Computed values

In the lab, unstrained SnO2 (tetragonal, P42/mnm) shows a band gap of 3.6 eV. AM05 gives rutile SnO2 (P42/mnm) (+0.75% biaxial strain in the (001) plane) a calculated band gap of 0.25 eV.
DFT (PBEsol) predicts that InBN2 (P-4m2) (+0.5% biaxial strain in the (110) plane) has a bulk elastic modulus of 215 GPa.
PET-OMAD-S (machine-learned potential) predicts that thallium bismuth telluride (C2/m) has a θD from elastic constants of 149.7 K.
When BiVO4 (Pbcn) is measured, the volume is 13.46 Å³/atom (diffraction). DFT (r2SCAN) predicts that BiVO4 (Pmn21) has an average volume per atom of 15.3 Å³/atom.
DFT (PBEsol) gives CuRu3Al2 (P-3m1) a mass density of 8.994 g cm⁻³, a mean nearest-neighbor separation of 2.542 Å, a lattice parameter along the a axis of 4.189 Å, a length of lattice vector c of 5.110 Å and an average distance from the Cu site to its 8 nearest neighbors of 2.553 Å.
DFT (r2SCAN) predicts that o-silicon diphosphide (Pbam) has a mass density of 2.26 g cm⁻³ and a crystal binding energy relative to isolated atoms of 3.97 eV/atom.
DFT (PBEsol) predicts that MgZn2Te3 (P-4m2) (+4.5% shear strain between [100] and [001]) has a hole effective mass mh* harmonically averaged over directions of 0.276 mₑ, an E_strain of 4.227 meV/atom and a stress in shear of 1.014 GPa.
PBEsol, for the best-conducting or the mean polarisation gives LiMgGe (F-43m) (wavelength: 300, thickness: 10) a first plasmon energy Ep (best-conducting or mean polarisation) of 2.05 eV.
DFT (r2SCAN) predicts that BiTiSbO6 (P312) has a magnetic moment of 0.00 μB/atom.
DFT (r2SCAN) gives Mn4FeH (I4/m) an average volume per atom of 11.5 Å³/atom.
DFT (r2SCAN) gives BaAg2InSn (I4mm) an average volume per atom of 27.2 Å³/atom.
PBE+rVV10L gives VWSi (F-43m) a magnetic moment of 0.34 μB/atom.